- Np3Tl (Pm-3m, 4 atoms per cell, diffraction): cell volume V (lab-measured) 104.6 Å³, or 26.16 Å³ per atom
- BaTiO3 (rhombohedral, R3m, Z = 3, hexagonal axes): cell volume V (lab-measured) 192.6 Å³, or 12.84 Å³ per atom
- K3Na2SnAs3 (Cmce, Z = 8, diffraction): cell volume V (lab-measured) 2139 Å³, or 29.71 Å³ per atom
- NpMn2 (Fd-3m, 24 atoms per cell, powder diffraction): cell volume V (lab-measured) 377.9 Å³, or 15.75 Å³ per atom
- Be12Mo (tetragonal, I4/mmm, Z = 2): cell volume V (lab-measured) 225.2 Å³, or 8.66 Å³ per atom
- RhPb2 (I4/mcm, 12 atoms per cell, 295 K, powder X-ray diffraction): cell volume V (lab-measured) 259.7 Å³, or 21.64 Å³ per atom
- Pu2C3 (cubic, I-43d, Z = 8, carbon-rich): cell volume V (lab-measured) 536.5 Å³, or 13.41 Å³ per atom
- Yb5Rh4Ge10 (Sc5Co4Si10 type, P4/mbm, 38 atoms per cell): cell volume V (lab-measured) 703.1 Å³, or 18.50 Å³ per atom
- Mo2PbSe2O11 (P-1, 32 atoms per cell, 200 K, diffraction): cell volume V (lab-measured) 473.3 Å³, or 14.79 Å³ per atom
- CaH4C5N2O5 (P21/c, 68 atoms per cell, 295 K, diffraction): cell volume V (lab-measured) 671.8 Å³, or 9.88 Å³ per atom
- Tl2HgGeSe4 (tetragonal, I-42m, 16 atoms per cell, XRD): cell volume V (lab-measured) 432.2 Å³, or 27.01 Å³ per atom
- TbNi2B2C (I4/mmm, 12 atoms per cell, diffraction): cell volume V (lab-measured) 132.6 Å³, or 11.05 Å³ per atom